DFT results

BaZnTe2O7 in Ama2, orthorhombic (at 5 gigapascals) was studied in DD-r2SCANH, where its calculated band gap equals 4.54 eV.
Within r2SCAN+rVV10 with HSE06 band edges, a gallium(II) sulfide/tungsten diselenide heterobilayer (remark: this method failed a lab check: barrier for holes) is found to have a hole barrier from the lower sheet into the upper of 1.579 eV.
Au2SbTe in P-6m2, hexagonal (in the Cu2SbTe lattice) was studied in LDA (VWN), where its calculated band gap equals 0.00 eV.
Within DFT-r2SCAN, ScPtAg in Cmcm is found to have an interband ε2 (3 eV) of 8.4 and an interband ε2 (5 eV) of 11.
GaPO3Se in P1, triclinic was studied in DFT-r2SCAN, where its elastic constant (C45) equals 3.7 GPa, its elastic constant (C46) equals -1.8 GPa and its elastic constant (C56) equals 7.3 GPa.
Oxygen incorporated on the nitrogen sublattice in C4H5AgN2 in P21/c, monoclinic (at (0.34, 0.75, 0.36) on a 4e lattice site) was studied in r2SCAN+rVV10 with HSE06 band edges (remark: further charges may be stable), where its transition level above valence band (+1/-1) equals 2.44 eV and its transition level below conduction band (+1/-1) equals 2.14 eV.
BaYCuSe3 in Cmcm (at 600 K) was studied in r2SCAN+rVV10, where its frequency below which heat is carried in 100 nm grains (50%) equals 50 cm-1 and its frequency below which heat is carried in 100 nm grains (90%) equals 130 cm-1.
Ba3LaYS6 in R-3c, rhombohedral was studied in r2SCAN+rVV10, where its rms displacement at 298 K (Ba, c) equals 0.102 Å, its rms displacement at 298 K (Ba, perpendicular to c) equals 0.098 Å, its rms displacement at 298 K (La, c) equals 0.074 Å, its rms displacement at 298 K (La, perpendicular to c) equals 0.096 Å, its rms displacement at 298 K (Y, c) equals 0.075 Å and its rms displacement at 298 K (Y, perpendicular to c) equals 0.088 Å.
Within r2SCAN with HSE06 band edges, lithium incorporated on the strontium sublattice in Sr2Zn2O2SeS in P3m1, trigonal (1b position, (x, y, z) = (1/3, 2/3, 0.49), growth chemical potentials giving the defect its lowest E_form) (remark: further charges may be stable) is found to have a formation energy with Fermi level at valence band top (charge 0) of 2.29 eV and a formation energy with Fermi level at valence band top (charge -1) of 2.57 eV.
Hf3Zr2VN6 in P3m1, trigonal (+2% equibiaxial strain in (0001), other strain components zero) was studied in MACE-MPA-0 (machine-learned potential), where its energy relative to the unstrained cell equals 16.03 meV/atom and its mean in-plane stress, positive in tension equals 10.97 GPa.
The (100) face of La2Pd2Cu in Immm, orthorhombic (d_slab = 6.8 Å) was studied in DFT-PBEsol, where its work function equals 3.14 eV.
Within DFT-PBEsol, Hf2MoTiO8 in C222, orthorhombic is found to have a magnetic moment of 0.14 μB/atom.
B6P in R-3m, rhombohedral was studied in DFT-r2SCAN, where its mean Bader charge (B) equals 0.13 e and its mean Bader charge (P) equals -0.79 e.
Within DFT-r2SCAN, YRhP in P213, cubic (remark: metallic, and in good metals electrons carry most of the heat) is found to have a bulk over shear modulus of 3.14, a longitudinal sound speed of 5.40 km/s, a transverse sound speed of 2.55 km/s, a mean sound speed of 2.87 km/s, a Debye temperature of 321 K and a minimum lattice thermal conductivity of 0.82 W/(m K).
Within DFT-r2SCAN, Ir3Au2In8 in Cmmm, orthorhombic is found to have a resistivity times mean free path along worst axis of 20.0 ×10⁻¹⁶ Ω m².
La2Co2S5 in Pbam, orthorhombic was studied in r2SCAN+rVV10, where its density equals 4.89 g/cm³, its energy above competing phases equals 76 meV/atom and its cohesive energy equals 5.31 eV/atom.
CsK3H4S4 in R3m, rhombohedral was studied in PBEsol+D3(BJ) (remark: doubtful: it includes the strain energy of another functional's geometry), where its energy of mixing from KHS and CsHS in the R3m structure equals 23.00 meV/atom.
BaAu2(SO4)4 in C2/m, monoclinic was studied in DFT-r2SCAN, where its electron effective mass equals 21.00 m_e.
Within rVV10, NbWTe4 in P2/m, monoclinic is found to have a bulk modulus of 37 GPa.
Within DFT-r2SCAN, YBiO2S in P3m1 (remark: signs depend on the cell's orientation) is found to have a second-harmonic coefficient (d31) of 17.6 pm/V, a second-harmonic coefficient (d22) of 17.0 pm/V and a second-harmonic coefficient (d33) of -1.91 pm/V.
The (010) face of Cu3Al4Si4 in Ibam, orthorhombic was studied in DFT-r2SCAN, where its work function equals 4.55 eV.
ordered In0.25Ga0.625Al0.125 in P-1, triclinic was studied in DFT-r2SCAN, where its interband ε2 (3 eV) equals 9.9 and its interband ε2 (5 eV) equals 1.6.
Within DFT-r2SCAN, MnRh3Al2 in P-3m1, trigonal is found to have an interband ε2 (0.5 eV) of 24, an interband ε2 (0.75 eV) of 22, an interband ε2 (1 eV) of 19, an interband ε2 (1.25 eV) of 22, an interband ε2 (1.5 eV) of 22 and an interband ε2 (2 eV) of 18.
AgTaS3 in Cmcm, orthorhombic was studied in DFT-r2SCAN, where its volume equals 18.6 Å³/atom. In the lab, it shows a volume of 18.39 Å³/atom (diffraction).